We ran HSE06 on cubic La$_{3}$ScO$_{6}$ (Ia$\bar{3}$) and found that its V/N is 16.5 Å³/atom.
We ran r2SCAN on rhombohedral Y$_{3}$Fe$_{7}$Si$_{2}$ (R$\bar{3}$m) and found that its V/N is 15.5 Å³/atom.
We ran r2SCAN on orthorhombic tantala (Ta$_{2}$O$_{5}$) (Pmmn) and found that its V/N is 13.8 Å³/atom. Experimentally, Ta2O5 (Pmmm) has a volume of 12.73 Å³/atom (diffraction).
We ran r2SCAN on La4NiGa (C2/c) and found that its V/N is 29.4 Å³/atom.
When InAsS3 (Cmc21) is calculated with rev-vdW-DF2, the V/N is 21.9 Å³/atom.
When trigonal Sc$_{5}$FePo$_{6}$ (P$\bar{3}$1m) is calculated with r2SCAN (remark: not the ground state), the V/N is 27.7 Å³/atom.
We ran SevenNet-0 (machine-learned potential) on cubic PtBiSb (P2$_{1}$3) and found that its V/N is 25.1 Å³/atom.
When orthorhombic Zn$_{4}$SSe$_{2}$Te (Pmm2) is calculated with r²SCAN+D3(BJ)-ATM, the V/N is 22.9 Å³/atom.